Simulation summary

vdW-DF-cx gives L21 GaMnNi2 a formation energy of -0.28 eV/atom. Experimentally, GaMnNi2 (Fm-3m) has a formation enthalpy of -119.2 kJ/mol (298 K, direct reaction calorimetry).